Calculated properties

[r2SCAN] BaBi2O6 (space group Fddd): average net Bader charge per Ba atom = 1.71 e, average net Bader charge per Bi atom = 2.57 e, average net Bader charge per O atom = -1.14 e
[r2SCAN+U] orthorhombic OsCrO4 (space group Cmmm, #65): shortest Os–O distance = 1.88 Å, shortest Cr–O distance = 1.95 Å
[r2SCAN] monoclinic SrPdO5P (space group C2/c, #15): Vzz at the Sr nucleus = -3.53 ×10²¹ V/m², electric field gradient asymmetry η at the strontium nucleus = 0.99, Sr quadrupolar coupling constant CQ (absolute value) = 26.0 MHz, highest ν_NQR(Sr) = 3.97 MHz, Vzz at the P nucleus = -2.59 ×10²¹ V/m², electric field gradient asymmetry η at the phosphorus nucleus = 0.81
[r2SCAN] tetragonal Ag2SrO4 (space group I41/a, #88): shortest Ag–O distance = 2.00 Å, shortest Sr–O distance = 2.59 Å
[HSE06] tetragonal SnTaTi2 (space group P4/mmm, #123): frequency of the lowest Γ-point optical mode (negative values denote imaginary frequencies) = 127.8 cm⁻¹
[r2SCAN+U] monoclinic VTi2Sr3O9 (space group C2/m, #12): me* (2° from [101]) = 0.55 m0, effective electron mass m*e (⊥ to that direction) = 1.2 m0
[r2SCAN+rVV10] monoclinic La2LiTe4 (space group P21/m, #11): number of electrons in occupied 5d states per La atom = 1.9, number of electrons in occupied 4f states per La atom = 0.2, normalized first moment of the occupied La 4f projected density of states about EF = -2.18 eV, number of electrons in occupied 5s states per Te atom = 1.7, normalized first moment of the occupied Te 5s projected density of states about EF = -11.35 eV, number of electrons in occupied 5p states per Te atom = 4.5
[r2SCAN+rVV10] monoclinic TiMn2Na2Te6 (space group C2/m, #12): DOS(EF) (with SOC) = 0.35 per eV per atom
[r2SCAN] orthorhombic Ga6Cu7Ba (space group Ibam, #72): bulk modulus = 106 GPa
[LDA] orthorhombic ordered AlP0.6Sb0.4 (space group Imm2, #44), (100)-oriented surface, slab thickness = 6.1 Å (remark: doubtful: the gap is so narrow that the bands may be crossed or inverted): computed minimum direct energy gap = 0.302 eV
[r2SCAN] Li2Eu5O8 (space group C2/m): magnetic moment per atom = 2.07 μ_B/atom
[r2SCAN with HSE06 band edges] rhombohedral Ag3NSeO3 (space group R3c, #161), O-site C (C_O): zero-phonon energy for hole capture at a centre of charge 0 = 1.01 eV, dFC (hole capture, initial charge state 0) = 0.24 eV, mean phonon energy of the q → q + 1 hole-capture transition with q = 0 = 49 meV, classical energy barrier for hole capture by multiphonon emission at charge 0 = 0.61 eV, luminescence band maximum for radiative capture of a hole by the defect with charge 0 = 0.77 eV, PL band width W(300 K) for hole capture by the 0 state = 0.30 eV
[r2SCAN] hexagonal CsGa3Se2O6F6 (space group P63mc, #186): root mean square atomic displacement (Cs, ∥ c, 298 K) = 0.161 Å, square root of the mean-square displacement (MSD) of Cs along an axis normal to c at 298 K = 0.144 Å, root mean square atomic displacement (Ga, ∥ c, 298 K) = 0.102 Å, square root of the mean-square displacement (MSD) of Ga along an axis normal to c at 298 K = 0.080 Å, root mean square atomic displacement (Se, ∥ c, 298 K) = 0.088 Å, square root of the mean-square displacement (MSD) of Se along an axis normal to c at 298 K = 0.094 Å
[r2SCAN] cubic ordered Ga0.25Al0.75N (space group P-43m, #215), 300 K: third-order force as a percentage of the second-order force for classical thermal displacements = 12, 4ph percentage of the scattering rate of heat-carrying modes = 2, coherences' conductivity κC as a percentage of total lattice thermal conductivity = 1
[r2SCAN+rVV10] cubic SrTiO3(110) on a rhombohedral BiFeO3(11-20) substrate: separation work = 2.69 J/m², closest atomic contact across the interface = 1.91 Å, interface dipole Δ = -0.474 eV
[PBEsol+DMFT at 600 K with a fixed double counting] tetragonal Pt2NiFe (space group P4/mmm, #123): magnetic-ion character at the poorer band edge in DMFT, set to 0 if gapless or if a wide band determines the gap = 0.00 %
[r2SCAN] monoclinic PtCo3Fe (space group P21/m, #11): Vzz at the Fe nucleus = 1.38 ×10²¹ V/m², electric field gradient asymmetry η at the iron nucleus = 0.28
[PET-OMat-S (machine-learned potential)] HgCu4 (space group I4/m), +1% uniaxial strain along [110]: frequency of the lowest Γ-point optical mode (negative values denote imaginary frequencies) = 96.59 cm⁻¹
[r2SCAN] orthorhombic Cr2C (space group Pnnm, #58), spin polarization neglected: density = 6.68 g cm⁻³, E_coh = 4.80 eV per atom, density of states at the Fermi energy = 0.867 per eV per atom
[r2SCAN] rhombohedral B7P2As3Sb2 (space group R3m, #160): E_f = 0.01 eV per atom
[PBEsol] cubic AlScO3 (space group Pm-3m, #221): atomic volume = 9.4 Å^3/atom [experiment: AlScO3 (Pnma): volume = 9.30 Å³/atom (283 K, diffraction)]
[r2SCAN+rVV10] orthorhombic MnLaRbS3 (space group Cmcm, #63): energy offset ΔE to the next same-spin valence band = 0.00 eV
[r2SCAN+rVV10] monoclinic NpPdKTe3 (space group P21/m, #11): maximum sphere-projected spin moment = 3.53 μ_B
[r2SCAN with HSE06's shift] (ZrO2)0.83(SiO2)0.17 glass (remark: a learned potential made the glass): computed optical gap E_opt from Tauc extrapolation = 5.267 eV, index of refraction (n) for 633 nm light = 2.086